{"formula": "Mg2V4B9", "sg": "R-3m", "xc": "DFT (r2SCAN)", "total magnetic moment per atom [Bohr magnetons per atom]": 0.00}
{"formula": "Zn3O", "sg": "Pmc2_1, No. 26", "xc": "DFT (r2SCAN)", "total magnetic moment per atom [Bohr magnetons per atom]": 0.00}
{"formula": "Ti2GaGeC", "sg": "P21/m", "xc": "DFT (r2SCAN)", "total magnetic moment per atom [Bohr magnetons per atom]": 0.00}
{"formula": "ZnGdAsO", "sg": "P4/nmm, No. 129", "xc": "DFT (r2SCAN)", "total magnetic moment per atom [Bohr magnetons per atom]": 1.75}
{"formula": "RhFe4Zr5(110) surface", "sg": "P4/mmm, No. 123", "case": "4.5 Å film", "xc": "DFT (r2SCAN)", "total magnetic moment per atom [Bohr magnetons per atom]": 0.43}
{"formula": "CaFeC", "sg": "P4/nmm", "xc": "r2SCAN+rVV10", "remark": "the magnetic order is undecided", "total magnetic moment per atom [Bohr magnetons per atom]": 0.00}
{"formula": "Tl4Os7ThPr22", "sg": "P6_3mc, No. 186", "xc": "DFT (r2SCAN)", "remark": "4f moments left out", "total magnetic moment per atom [Bohr magnetons per atom]": 0.00}
{"formula": "USbSe", "sg": "P4/nmm", "observed": "saturation moment per atom 0.56 μB (5 K, spontaneous moment from easy-axis magnetisation)", "xc": "DFT (PBEsol)", "total magnetic moment per atom [Bohr magnetons per atom]": 0.86}
{"formula": "aluminium monosulfide", "sg": "R3m, No. 160", "xc": "DFT (r2SCAN)", "total magnetic moment per atom [Bohr magnetons per atom]": 0.00}
{"formula": "HoCrO3", "sg": "Pnma", "xc": "DFT (r2SCAN)", "remark": "4f moments left out", "total magnetic moment per atom [Bohr magnetons per atom]": 0.00}
{"formula": "UBaRbI6", "sg": "P-31c, No. 163", "xc": "r2SCAN+U", "total magnetic moment per atom [Bohr magnetons per atom]": 0.33}
{"formula": "InCoZr", "sg": "Pmma, No. 51", "xc": "DFT (r2SCAN)", "total magnetic moment per atom [Bohr magnetons per atom]": 0.00}
{"formula": "GaInAg2Po4", "sg": "I-4, No. 82", "xc": "HSE06+D3", "total magnetic moment per atom [Bohr magnetons per atom]": 0.00}
{"formula": "AuPdBa6", "sg": "R-3, No. 148", "xc": "DFT (r2SCAN)", "total magnetic moment per atom [Bohr magnetons per atom]": 0.07}
{"formula": "Rb3Mn4F12", "sg": "Im-3m", "xc": "r2SCAN+U", "total magnetic moment per atom [Bohr magnetons per atom]": 1.00}
{"formula": "Li3RhPa2Se6", "sg": "C2/m", "xc": "DFT (r2SCAN)", "total magnetic moment per atom [Bohr magnetons per atom]": 0.17}
{"formula": "In7Ag5Na", "sg": "Imm2, No. 44", "xc": "DFT (r2SCAN)", "total magnetic moment per atom [Bohr magnetons per atom]": 0.00}
{"formula": "Re2WN", "sg": "P-6m2, No. 187", "xc": "DFT (r2SCAN)", "total magnetic moment per atom [Bohr magnetons per atom]": 0.00}
{"formula": "ilmenite-type manganese metastannate", "xc": "DFT (LDA)", "remark": "not the ground state", "total magnetic moment per atom [Bohr magnetons per atom]": 1.00}
{"formula": "SrHI", "sg": "P4/nmm", "xc": "DFT (r2SCAN)", "total magnetic moment per atom [Bohr magnetons per atom]": 0.00}
{"formula": "Cu4Zn5CoS10", "sg": "R3m", "xc": "DFT (r2SCAN)", "total magnetic moment per atom [Bohr magnetons per atom]": 0.00}
{"formula": "RuMgLa2O6", "sg": "R-3, No. 148", "xc": "DFT (r2SCAN)", "total magnetic moment per atom [Bohr magnetons per atom]": 0.20}
{"formula": "TiHfSc", "sg": "P-6m2, No. 187", "xc": "DFT (r2SCAN)", "total magnetic moment per atom [Bohr magnetons per atom]": 0.19}
{"formula": "SnMnSr", "sg": "P4/nmm, No. 129", "xc": "r2SCAN+rVV10", "total magnetic moment per atom [Bohr magnetons per atom]": 0.00}
{"formula": "Pt8Ni2Ge", "sg": "C2/m, No. 12", "xc": "DFT (r2SCAN)", "total magnetic moment per atom [Bohr magnetons per atom]": 0.33}
{"formula": "Fe3(BO3)2", "sg": "Pnnm", "xc": "hybrid DFT (HSE06)", "total magnetic moment per atom [Bohr magnetons per atom]": 0.00}
{"formula": "GaInSeS2", "sg": "Cmc2_1, No. 36", "xc": "r2SCAN+rVV10", "total magnetic moment per atom [Bohr magnetons per atom]": 0.00}
{"formula": "BiNiO4", "sg": "I41md", "xc": "r2SCAN+U", "total magnetic moment per atom [Bohr magnetons per atom]": 0.17}
{"formula": "Na5Pu3O12", "sg": "P-62m", "xc": "r2SCAN+U", "total magnetic moment per atom [Bohr magnetons per atom]": 0.25}
{"formula": "AlTi3P4", "sg": "P-6m2, No. 187", "xc": "r2SCAN+rVV10", "total magnetic moment per atom [Bohr magnetons per atom]": 0.00}
{"formula": "hexagonal delafossite copper scandium oxide", "xc": "DFT (r2SCAN)", "total magnetic moment per atom [Bohr magnetons per atom]": 0.00}
{"formula": "Ni14MnAs", "sg": "P4/mmm, No. 123", "xc": "DFT (r2SCAN)", "total magnetic moment per atom [Bohr magnetons per atom]": 0.78}